[DFT-r2SCAN] zirconium copper oxide Zr₄CuO₂ (space group Cmcm): Fermi-level density of states = 0.45 per eV per atom
[OFR2] WNb₂Al₉ intermetallic (space group Fmmm): formation enthalpy = -0.34 eV/atom
[DFT-HSE06] C10H10Cl6N2O2U (space group P-1): calculated smallest direct band-gap energy Eg,dir = 4.37 eV, calculated SOC-corrected band gap = 4.02 eV, calculated smallest same-k valence-to-conduction gap with SOC = 4.02 eV
[DD-RSH-CAM] potassium lithium aluminum phosphide K₂LiAlP₂ (space group Ibam), C dopant on a P site (C_P): transition level ε(+/0) measured from the VBM = 0.49 eV, transition level ε(+/0) measured down from the CBM = 2.63 eV, transition level ε(0/-) measured from the VBM = 1.40 eV, transition level ε(0/-) measured down from the CBM = 1.72 eV
[r²SCAN+rVV10] I41md NbAs(001) on Fm-3m Au(100), fit 4: shortest interatomic distance across the interface = 2.61 angstrom
[DFT-r2SCAN] platinum germanide Pt₅Ge (space group C2/m), neutral vacant Pt site (Va_Pt) (next to 3 Ge and 10 Pt), 36-atom simulation cell: avg. 1NN radial relaxation around the defect (+ outward, − inward) = -0.101 angstrom, maximum host-atom displacement Δr_max = 0.898 angstrom
[r²SCAN+rVV10] tetragonal Ba₂ZrO₄(001) deposited on tetragonal MgF₂(100), coincidence cell 2: W_sep = 0.437 J/m2, shortest interatomic distance across the interface = 2.00 angstrom, interface dipole = -2.62 eV
[DFT-r2SCAN] vanadium rhodium boride VRhB₃ (space group Cmcm): EFG tensor eigenvalue Vzz for V = 1.69 ×10²¹ V/m², V quadrupolar asymmetry parameter ηQ = 0.18, magnitude of CQ(V) = 2.13 MHz, highest V NQR frequency = 0.454 MHz, EFG tensor eigenvalue Vzz for Rh = 2.12 ×10²¹ V/m², Rh quadrupolar asymmetry parameter ηQ = 0.99
[DFT-r2SCAN] scandium carbide Sc₅C (space group R3̄m): net magnetization = 0.39 μB per atom
[DFT-r2SCAN] Cu2MoTe4 (space group I-42m): Eg (r2SCAN, no SOC) = 0.50 eV
[DFT-r2SCAN] Cs2PuO2(OH)2 (space group P-1): abs(m_spin) on Pu (SOC) = 3.38 μB, total spin magnetic moment with spin-orbit coupling = 3.85 μB per formula unit
[DFT-r2SCAN] titanium iridium oxide TiIr₃O₈ (space group Immm): G = 99 GPa, modulus of elasticity = 267 GPa
[DFT-r2SCAN] Ca2PtAu (space group Fm-3m): calculated density = 8.826 g/cm3, average distance from each atom to its closest neighbor = 3.067 angstrom, a = 7.083 angstrom, average distance from the Pt site to its 8 nearest neighbors = 3.067 angstrom
[optPBE-vdW] Ti₂NbCo₃ intermetallic (space group Amm2), P = 10 GPa: average DOS within approximately ±0.2 eV of the Fermi level = 1.343 states/eV per atom, spin polarization near the Fermi level = -20.61 %, largest single-site spin moment (m_max) = 0.801 μB
[DFT-r2SCAN] NdMnGeH(001) surface (space group P4/nmm), top layer half a layer of H, then Nd (remark: 4f moments left out): site-projected magnetic moment of the outermost Mn atoms = 3.75 μB
[r²SCAN+rVV10 with HSE06 band edges] Fm-3m Ar(100) on Fm-3m LiF(100): VBO (Ar − LiF) = -1.54 eV, CBO (Ar − LiF) = -2.98 eV
[r²SCAN+U] barium cobalt titanium oxide Ba₂CoTiO₆ (space group C2/m): DOS effective mass md* of the conduction band = 12 m_0, 300 K effective density of conduction-band states NC = 9.8e+20 cm⁻³, energy separation to the next conduction band of the same spin = 0.11 eV, effective hole mass = 4.8 m_0, valence band DOS mass = 3.9 m_0, effective DOS Nv (T = 300 K) = 2e+20 cm⁻³
[DFT-r2SCAN] Ca₂PdCu₄Ga₃ intermetallic (space group P4̄m2) (remark: metallic, and in good metals electrons carry most of the heat): bulk modulus divided by modulus of rigidity = 4.81, longitudinal sound velocity = 4.10 km s⁻¹, shear sound velocity = 1.66 km s⁻¹, mean sound velocity vm = 1.87 km s⁻¹, θD = 216 K, κph,min = 0.62 W/(m·K)
[r²SCAN+rVV10 with HSE06 band edges] ordered GaSb₀.₅As₀.₅ (space group I4̄2d), C dopant on an As site (C_As): transition level ε(0/-) measured from the VBM = 0.01 eV, transition level ε(0/-) measured down from the CBM = 1.05 eV
[rMS-RPBEl] Co₂FeAl intermetallic (space group Fm3̄m), -1% biaxial strain parallel to (001): average DOS within approximately ±0.2 eV of the Fermi level = 0.208 states/eV per atom, average Fermi velocity = 7.489 10⁵ m/s, spin polarization near the Fermi level = 97.04 %, largest single-site spin moment (m_max) = 2.795 μB; vs lab value: CoFe0.5Al0.5 (Pm-3m): ordered moment = 2.68 μB (film, 10 nm, for Fe, 300 K, XMCD sum rules)
[HSE12] titanium molybdenum germanide Ti₂MoGe₂ (space group P4/mbm), (100) facet, t_film = 13.2 Å: vacuum work function = 4.45 eV
[DFT-r2SCAN] Pd₅AuSn₂ intermetallic (space group Pbam): calculated density = 12.23 g/cm3, decomposition energy ΔEd (compound minus competing phases) = 15 meV atom⁻¹, energy of cohesion = 4.24 eV/atom, total DOS at the Fermi energy = 0.40 per eV per atom
[DFT-r2SCAN] Cs6NpO6 (space group R-3): separation of the two highest valence bands in the VBM spin channel = 0.90 eV, depth of the opposite-spin valence-band top below the VBM = 0.86 eV
[r²SCAN+rVV10] SbTe2 (space group P-3m1): net magnetization = 0.00 μB per atom
[DFT-r2SCAN] lanthanum copper aluminum germanide La₂Cu₃AlGe₄ (space group P4̄m2): formation enthalpy = -0.58 eV/atom
[HSE03] barium monoferrite (BaFe₂S₄): frequency of the lowest Γ-point optical mode (negative values denote imaginary frequencies) = -47.41 cm^-1
[r²SCAN+rVV10 with HSE06 band edges] SrCaMgSbAs (space group Cmc2₁), C dopant on an As site (C_As): transition level ε(0/-) measured from the VBM = 0.52 eV, transition level ε(0/-) measured down from the CBM = 1.04 eV
[DFT-HSE06] rubidium iridium lead hydride RbIrPbH₆ (space group P3m1): calculated band-gap energy = 2.84 eV
[r²SCAN+rVV10] BiGaO₂(CO₃) (space group Pnma): formation enthalpy = -1.57 eV/atom
[DFT-HSE06] Cu2ZrSe2S (space group C2/m): calculated band-gap energy = 1.19 eV
[r²SCAN+U] Li4CrF6 (space group P21/c): NN Li–F separation = 1.88 angstrom, NN Cr–F separation = 2.00 angstrom
[r²SCAN+rVV10] Ti(HPO4)2·H2O (space group P21/c): electron effective mass along a = 3.9 m_0, me* along b = 5.7 m_0